DFT results

At the r2SCAN meta-GGA level, ErCu2Ge2 (I4/mmm, #139) shows an interband imaginary permittivity ε″ at 3 eV of 13 and an interband imaginary permittivity ε″ at 5 eV of 10.
At the r2SCAN meta-GGA level, BaSnV2O8 (C2/m, #12) shows a per-atom electron population of the occupied V(3d) states of 2.9, a V 3d-band center vs. VBM (occupied states) of -2.78 eV, a per-atom electron population of the occupied O(2p) states of 4.9 and an O 2p-band center vs. VBM (occupied states) of -1.83 eV.
At the PET-OMat-S (machine-learned potential) level, ZrTi2Pt3Si3 (P3m1) (+1% biaxial strain in the (0001) plane) shows a strain energy of 3.091 meV/atom and an average in-plane normal stress (+ tensile, − compressive) of 2.757 GPa.
At the HSE06 hybrid DFT level, Cs3NaMoWO8 (P3m1, #156) shows a V/N of 21.2 Å³/atom.
At the r2SCAN meta-GGA level, Ti5Au2Al (I4/mmm) shows an electronic density of states N(E_F) with SO coupling of 0.50 per eV per atom.
According to r2SCAN+rVV10, K2LaBiTe4 (P2/m, #10) has a m_h* along b of 0.43 m0, an effective hole mass along a direction tilted 5° from the normal to the b–c plane of 1.5 m0 and a m_h at 5° to [001] of 3.5 m0.
At the r2SCAN meta-GGA level, RbLiF3 (P21/c) shows a V/N of 15.0 Å³/atom.
At the r2SCAN meta-GGA level, TiTaMnCo (P4mm, #99) shows a N(E_F) of 0.60 per eV per atom.
At the r2SCAN+rVV10 level, an YPt2(111)/Li3Sb(111) stack (remark: this method failed a lab check: work of separation) shows an ideal work of separation of 1.55 J/m^2.
At the r2SCAN+rVV10 level, CsRbPtS2 (Imm2, #44) shows an effective mass of electrons of 1.10 m0.
According to DD-RSH-CAM, Zr3N4 (R-3m) (+0.8% biaxial strain in the (0001) plane) has a theoretical E_gap of 1.97 eV. Experimentally, unstrained Zr3N4 (cubic Th3P4 type, I-43d) has a band gap of 1.6 eV (direct; spectroscopy combined with theory, soft X-ray spectroscopy).
According to GGA-PBEsol, MoPt8 (I4/mmm, #139) has a formation energy from the elements of -0.20 eV per atom.
According to r2SCAN shifted to the HSE06 gap, AgSbSO2F6 (P21/c, #14) has a 589 nm refractive index along an indicatrix axis inclined at 4° to a of 1.52, a refractive index n_b at 589 nm of 1.56 and a n(589 nm) nearly ⊥ ab of 1.64.
According to r2SCAN meta-GGA, SrAg2Zn3 (P6/mmm, #191) has an electric field gradient (EFG) V_zz at strontium nuclei of 3.78 ×10²¹ V/m², an EFG asymmetry (Sr) of 0.00, an abs(C_Q) for Sr of 27.9 MHz, a highest ν_NQR(Sr) of 4.65 MHz, an electric field gradient (EFG) V_zz at silver nuclei of -6.80 ×10²¹ V/m² and an EFG asymmetry (Ag) of 0.00.
At the r2SCAN+rVV10 with HSE06 band edges level, a PtSe2/MoTe2 van der Waals heterostructure (remark: this method failed a lab check: barrier for holes) shows a valence-band offset (MoTe2 minus PtSe2) of 0.644 eV.
At the r2SCAN meta-GGA level, Al2GeO5 (Cmcm, #63) shows a mean vibrational wavenumber of the Al sublattice of 424 cm⁻¹, a mean vibrational wavenumber of the Ge sublattice of 290 cm⁻¹ and a mean vibrational wavenumber of the O sublattice of 517 cm⁻¹.
According to r2SCAN meta-GGA, Pd6Cu2B (Fm-3m, #225) has a shear modulus of 44.4 GPa, a Young's modulus (Y) of 122 GPa, a Poisson's ratio of 0.38, a density of 10.4 g/cm³, an inverse volume compressibility of 171 GPa and a universal elastic anisotropy (A_U) of 0.19.
According to r2SCAN meta-GGA, Y3RhIr2 (Cmmm, #65) has an Y 4d PDOS at E_F (states/eV/Y atom) of 0.17, a Rh 4d PDOS at E_F (states/eV/Rh atom) of 0.43 and an Ir 5d PDOS at E_F (states/eV/Ir atom) of 0.35.
According to r2SCAN+rVV10, Bi3ScS6 (P21/m, #11) (at 300 kelvin) has a phonon frequency below which 50% of the heat is carried for a grain size of 100 nm of 44 cm⁻¹ and a phonon frequency below which 90% of the heat is carried for a grain size of 100 nm of 167 cm⁻¹.
According to r2SCAN+rVV10, C23H32N4 (P1) has a nearest-neighbour bond length d(C–H) of 1.08 Å, a nearest-neighbour bond length d(C–N) of 1.33 Å and a shortest C–C distance of 1.35 Å.
At the r2SCAN meta-GGA level, BaCo2Sn2 (C2/c, #15) shows a per-atom electron population of the occupied Sn(5p) states of 3.3 and an E_F-referenced center of mass of the occupied Sn 5p partial DOS of -2.47 eV.
According to r2SCAN+U, MgW2O6 (Pmn21, #31) (remark: One compound that might be among its lowest competing phases, W8O21 (from the Materials Project, space group Pbam, with 116 atoms in its primitive cell), went uncalculated, so the energy above the hull may be too low) has a formation energy relative to the convex hull of 133 meV/atom.
According to r2SCAN+U, NaV3F10 (C2/c, #15) has a per-atom electron population of the occupied V(3d) states of 2.9, a V 3d-band center vs. VBM (occupied states) of -2.54 eV, a per-atom electron population of the occupied F(2p) states of 5.6 and a F 2p-band center vs. VBM (occupied states) of -5.05 eV.
At the a dielectric-dependent hybrid with spin–orbit coupling level, La0.5Bi0.5Al0.25Sc0.75O3/PbTiO3 on PbTiO3(001) (remark: this method failed a lab check: barrier for electrons) shows a conduction-band offset (PbTiO3 minus La0.5Bi0.5Al0.25Sc0.75O3) of -1.062 eV.
According to r2SCAN meta-GGA, GeMoO2 (R-3m, #166) has a formation energy from the elements of -1.28 eV per atom.
At the r2SCAN with HSE06's shift level, amorphous Zr oxide (remark: a learned potential made the glass) shows a theoretical Tauc gap energy E_T of 5.07 eV and a n at 633 nm of 2.220.
According to r2SCAN+rVV10, NiPt5Te12 (C2/m, #12) has a V/N of 25.8 Å³/atom.
According to r2SCAN meta-GGA, ordered Mg0.5Hg0.5S (Pmc21, #26) (at 300 kelvin) has an upper cut-off frequency enclosing 50% of the integrated spectral thermal conductivity κ(ω) of 57 cm⁻¹ and an upper cut-off frequency enclosing 90% of the integrated spectral thermal conductivity κ(ω) of 172 cm⁻¹.
At the r2SCAN+U level, BaCu4VO(PO4)4 (P4212, #90) shows a nearest-neighbour bond length d(P–O) of 1.53 Å, a nearest-neighbour bond length d(V–O) of 1.64 Å, a nearest-neighbour bond length d(Cu–O) of 1.91 Å and a nearest-neighbour bond length d(Ba–O) of 2.73 Å.
According to r2SCAN meta-GGA, LaPdBeN (P4/nmm, #129) has an electric field gradient (EFG) V_zz at lanthanum nuclei of -5.60 ×10²¹ V/m², an EFG asymmetry (La) of 0.00, an abs(C_Q) for La of 27.9 MHz, a highest ν_NQR(La) of 5.98 MHz, an electric field gradient (EFG) V_zz at beryllium nuclei of -0.86 ×10²¹ V/m² and an EFG asymmetry (Be) of 0.00.
At the r2SCAN meta-GGA level, CrMn2GeC (I4/mcm) shows a shear modulus of 29.2 GPa, a Young's modulus (Y) of 80.6 GPa, a Poisson's ratio of 0.38, a density of 6.90 g/cm³, an inverse volume compressibility of 111 GPa and a universal elastic anisotropy (A_U) of 52.
At the r2SCAN meta-GGA level, SrCaGa4O8 (Imm2, #44) shows an effective electron mass in the b direction of 0.34 m0, an electron effective mass along c of 0.36 m0 and an effective mass of electrons along the crystallographic a axis of 0.43 m0.